Computed values

When AgIn₂F₇ (R-3m, rhombohedral) (-2.25% uniaxial deformation along [0001]) is calculated with HSE06 (remark: doubtful: two programs disagree under PBEsol), the calculated minimum direct band gap is 2.706 eV.
When ilmenite-type NaNbO₃ (R-3, rhombohedral) is calculated with HSE06, the calculated minimum direct band gap is 5.666 eV. When NaNbO3 (Pbcm) is measured, the smallest direct gap is 4.45 eV (295 K, spectroscopic ellipsometry).